First-principles data

| compound | space group | case | functional | remark | result | experimental value |
|---|---|---|---|---|---|---|
| PtSe4 | P2_1/c | temperature: 600 K | r2SCAN+rVV10 | - | median speed (heat carriers along the best direction) 1.9 km/s; median lifetime (heat carriers along the best direction) 11 ps | - |
| CaV3Sb4 | Fmmm | (1 1 1)-oriented surface, VSb termination above Sb and, on the other side, Sb termination above V and Sb | r²SCAN | - | mean surface energy 0.86 J/m²; mean tensile surface stress averaged over directions 0.4 N/m | - |
| CsDyZnTe3 | Cmcm | - | r2SCAN+rVV10 | - | band centre from the valence band top (filled shells, Te 5s) -10.64 eV; electrons per atom (filled shells, Te 5p) 4.9; band centre from the valence band top (filled shells, Te 5p) -1.95 eV | - |
| Mg2MnNbO6 | P1 | - | r2SCAN+U | - | field gradient Vzz (Mn) -4.06 ×10²¹ V/m²; field gradient's asymmetry (Mn) 0.23; quadrupole coupling size (Mn) 32.4 MHz; highest NQR line (Mn) 9.61 MHz; field gradient Vzz (Nb) -9.19 ×10²¹ V/m²; field gradient's asymmetry (Nb) 0.20 | - |
| LiCa4Ga3N6 | Im-3m | - | SevenNet-0 (machine-learned potential) | - | lowest optical phonon at the zone centre (negative if imaginary) -120.0 cm⁻¹ | - |
| Yb2NiRuO6 | C2/m | - | r2SCAN+U | - | magnetisation 0.21 T; spin polarisation at Fermi level -100 % | - |
| Sr2CrVO6 | Fm-3m | at 300 K | r2SCAN+U | - | cubic forces at classical thermal displacements percent of harmonic 15; four phonon percent of heat carrying phonons scattering 13; tunnelling percent of conductivity 6 | - |
| C7H8O5 | C2/c | - | r2SCAN+rVV10 | - | volume 8.6 Å³ per atom | volume = 9.26 Å³/atom (diffraction) |
| amorphous Si93Ti7 oxynitride with 23% N | - | - | r²SCAN | a learned potential made the glass | formation energy -2.421 eV/atom | - |
| ordered GaAs0.75P0.25 | P-43m | hole transport | PBEsol on HSE06 bands + SOC | - | highest phonon energy 43 meV | - |
| BaHfSb2 | R-3m | - | r2SCAN+rVV10 | - | states at the Fermi level 0.17 per eV per atom | - |
| Ba2CdB6O12 | R-3 | temperature: 300 K | r²SCAN | - | cubic forces at classical thermal displacements percent of harmonic 13 | - |
| ScZrFeCo | F-43m | - | r²SCAN | - | volume 15.8 Å³ per atom | - |
| SrZnIn | P-6m2 | - | r²SCAN | - | electrons per atom (filled shells, Zn 3d) 10; band centre from the Fermi level (filled shells, Zn 3d) -7.33 eV; electrons per atom (filled shells, In 5s) 1.6; band centre from the Fermi level (filled shells, In 5s) -5.43 eV; electrons per atom (filled shells, In 5p) 3.3; band centre from the Fermi level (filled shells, In 5p) -1.64 eV | - |
| FePt6Al | P4/mmm | - | r²SCAN | - | log moment slope with log volume 0.27; hydrostatic bulk modulus 249 GPa | - |
| SrPt2Cd3 | P6/mmm | - | mBEEF | - | density of states within about 0.2 eV of the Fermi level 0.358 states/eV per atom | - |
| SrP | C2/m | - | r²SCAN | - | volume 31.4 Å³ per atom | SrP (P-62m): volume = 28.14 Å³/atom (diffraction) |
| Ca3BiP | Pm-3m | - | r2SCAN+rVV10 | - | bulk modulus 41 GPa | - |
| Ru2PdGa3 | Cmmm | - | r²SCAN | - | shear modulus 93.7 GPa; Young's modulus 244 GPa; Poisson ratio 0.30; density 10.4 g/cm³; hydrostatic bulk modulus 204 GPa; universal anisotropy index 0.05 | - |
| V4W4Sn | Imm2 | under an applied pressure of 4 GPa | PBEsol | - | volume 14.8 Å³ per atom | - |
| Sc6Fe5Al7 | P6_3/mcm | - | r²SCAN | - | states at the Fermi level per eV per atom of its element (Sc 3d) 0.76; states at the Fermi level per eV per atom of its element (Fe 3d) 0.68; states at the Fermi level per eV per atom of its element (Al 3p) 0.28 | - |
| Nb2GaB | P6_3/mmc | - | r²SCAN | - | permittivity at 633 nm (ε1) 7.3; permittivity at 633 nm (ε2) 17 | - |
| Gd2H4S | R-3m | - | r2SCAN+rVV10 | - | bulk modulus 90 GPa | - |
| TiIr5 | Cmmm | - | PBEsol | - | elastic Debye temperature 445.9 K | - |